Calculated properties

According to r²SCAN with HSE06 band edges, the hydrogen interstitial ($\mathrm{H_{i}}$) in LN-type ZnTiO$_{3}$ has a (+1/0) thermodynamic transition level above the valence band edge of 3.84 eV and a (+1/0) thermodynamic transition level below the conduction band edge of 0.73 eV.
At the r2SCAN meta-GGA level, vacancy-mediated scandium diffusion on the aluminum sublattice in AlN (3- charge state) (remark: this method missed its lab check) shows a ΔE$_{m}$ for migration in the (0 0 1) plane of 2.49 eV.
According to PET-OMat-S (machine-learned potential), RbBTiO$_{4}$ (space group F-43m) has a G$_{VRH}$ of 46.19 GPa, a Young's modulus E in the Hill approximation of 122.4 GPa, a polycrystalline Poisson's ratio ν (Hill average) of 0.325, an aggregate compressional wave velocity V$_{P}$ of 7.549 km s⁻¹, a polycrystalline transverse sound velocity of 3.842 km s⁻¹ and an elastic Debye temperature θ$_{D}$ of 511.0 K.
According to HSE06 hybrid DFT, an oxygen-for-carbon substitution adjacent to the hydrogen interstitial ($\mathrm{O_{C}}$–$\mathrm{H_{i}}$) in 3C-SiC (space group F-43m) has a metastable (+3/+2) thermodynamic transition level above the valence band edge of 1.53 eV and a metastable (+3/+2) thermodynamic transition level below the conduction band edge of 0.70 eV.
At the r2SCAN meta-GGA level, Ca2PdAu6 (space group P-3m1) shows an absolute value of the nuclear quadrupole coupling constant of palladium of 122 MHz and a highest Pd NQR frequency of 36.5 MHz.
At the r²SCAN+rVV10 level, I4/mmm In(001) on Pm-3m BaSnO3(100) shows a minimum distance across the interface d$_{min}$ of 2.30 Å and an interface dipole of 0.175 eV.
At the r2SCAN meta-GGA level, Ni$_{5}$Cu$_{2}$Al (space group I4/mmm) shows a volume of 10.9 Å^3/atom.
According to HSE06+D3, XeF2 (space group I4/mmm) has a softest optical mode frequency at q = 0 (negative if unstable) of 100.9 cm-1.
At the r2SCAN meta-GGA level, Ca2Zn3Al (space group Fmmm) shows a partial DOS of Ca 3d states at E$_{F}$ per eV and Ca atom of 0.62, a partial DOS of Zn 3d states at E$_{F}$ per eV and Zn atom of 0.009 and a partial DOS of Al 3p states at E$_{F}$ per eV and Al atom of 0.87.
At the HSE06 hybrid DFT level, the hydrogen interstitial ($\mathrm{H_{i}}$) in Ba$_{2}$Si$_{3}$O$_{8}$ (space group P2$_{1}$/c) shows a (+1/−1) thermodynamic transition level above the valence band edge of 4.24 eV and a (+1/−1) thermodynamic transition level below the conduction band edge of 2.06 eV.
At the r2SCAN meta-GGA level, ZnAlSbTe (space group Pmn21) shows a r2SCAN-calculated ε$_{inf}$ of 9.05.
According to r2SCAN meta-GGA, Sr$_{2}$MgRh$_{3}$Zn$_{4}$ (space group P-4m2) has an absolute value of the nuclear quadrupole coupling constant of magnesium of 7.58 MHz and a highest Mg NQR frequency of 2.27 MHz.
At the r2SCAN meta-GGA level, Ti$_{2}$MnCo$_{3}$ (space group Cmmm) shows an electronic DOS at the Fermi energy of 0.31 per eV per atom.
According to r2SCAN meta-GGA, ZrMoMn (space group Imma) has a bare plasma frequency ω$_{pl}$ of 3.19 eV, a Fermi velocity v$_{F}$ (rms) of 3.10 ×10⁵ m/s, a bulk resistivity × electron mean free path of 15.8 ×10⁻¹⁶ Ω m², a minimum plasma energy ħω_p of 2.33 eV, an ω$_{p}$,max of 3.65 eV and a best-axis ρλ of 12.5 ×10⁻¹⁶ Ω m².
According to DFT (PBEsol), rock-salt SnTe (space group Fm-3m) has a unit-cell parameter a of 6.287 Å. As measured, SnTe (Fm-3m) has a = 6.32 Å (room-temperature powder XRD).
At the LDA (VWN) level, Na2ScRuO6 (space group Fm-3m) shows a density of electronic states g(E) within roughly 0.2 eV on either side of the Fermi level of 0.320 states/eV per atom.